Q: What does MACE-MPA-0 (machine-learned potential) give for Ga2PBi (I-42d)?
A: The formation energy per atom is -0.17 eV atom⁻¹.

Q: What does DFT (r2SCAN) give for PdBiAs2 (C2/m)?
A: The elastic tensor component C46 is -6.9 GPa.

Task: estimate the r²SCAN+rVV10 result for ilmenite nickel titanate (ε_[0001] = -1%, uniaxial) (remark: not the ground state).
Answer: net magnetic moment μ 0.40 μB/atom
As measured, unstrained NiTiO3 (R-3) has a saturation moment per atom of 0.446 μB (in a saturating field, 1.5 K, pulsed-field magnetisation).

Q: What does r²SCAN+rVV10 give for CuMn2InSe4 (I-42m)?
A: The CBM effective mass is 0.26 m0.

Task: estimate the hybrid DFT (HSE06) result for ordered BaSe0.75S0.25 (Pmmm).
Answer: calculated smallest valence-to-conduction band separation at the same k-point 2.85 eV, calculated Eg (with SOC) 2.71 eV and calculated min. direct gap (incl. SOC) 2.71 eV

Q: What does r²SCAN shifted to the HSE06 gap give for CdThTeO6 (P-31c)?
A: The long-wavelength index of refraction is 1.92, the ion-clamped dielectric constant is 3.70, the n at 589 nm is 1.95, the long-wavelength Δn is 0.031, the birefringence (λ = 589 nm) is 0.032 and the V-number is 43.

Q: What does DFT (r2SCAN) give for the (110) surface of Np(P2S6)2 (I41/a) (ending in S over 2 S, S, P, P and S)?
A: The calculated surface band gap is 1.23 eV.

Task: estimate the DFT-PBEsol result for Ti2SiC MAX phase.
Answer: D_calc 4.48 g/cm3 and N(EF) 0.38 per eV per atom

Q: What does r²SCAN+rVV10 give for amorphous Sb36Ge22S42 (remark: a learned potential made the glass; its conductivities tend to be high)?
A: The κ_min (Cahill-Pohl, 300 K) is 0.36 W m-1 K-1, the high-temperature limit of the Cahill-Pohl minimum thermal conductivity is 0.36 W m-1 K-1, the longitudinal sound velocity vl is 2.83 km s⁻¹ and the shear sound velocity is 1.57 km s⁻¹.

Task: estimate the r²SCAN+rVV10 result for CsV5Se8 (C2/m).
Answer: formation energy per atom -1.08 eV atom⁻¹

Q: What does Boltzmann equation in r²SCAN, with S's mass set to 79 give for Ga2SiS (I-42d) (temperature: 300, grain: 20, mass of: S, mass: 79.0)?
A: The average lattice thermal conductivity at room temperature (BTE, r2SCAN) with the atomic mass of one element changed is 10.72 W m-1 K-1, the largest eigenvalue of κ_lat (r2SCAN, phonon BTE, T = 300 K, one element's mass altered) is 10.85 W m-1 K-1, the minimum over directions of the lattice thermal conductivity κl at room temperature from r2SCAN Boltzmann transport with mass substitution on one element is 10.48 W m-1 K-1, the ratio of maximum to minimum directional lattice thermal conductivity at room temperature from the Boltzmann transport equation with r2SCAN and an altered atomic mass for one element is 1.04, the isotopically pure average lattice thermal conductivity at room temperature (r2SCAN, BTE, one element's mass changed) is 10.88 W m-1 K-1 and the mean relative phonon linewidth at room temperature (BTE, r2SCAN, one element's mass changed) is 0.90 %.

Task: estimate the r²SCAN+rVV10 result for GeSb2Se6 (P21/c) (spin-unpolarized).
Answer: D_calc 4.48 g/cm3 and E_coh 3.05 eV atom⁻¹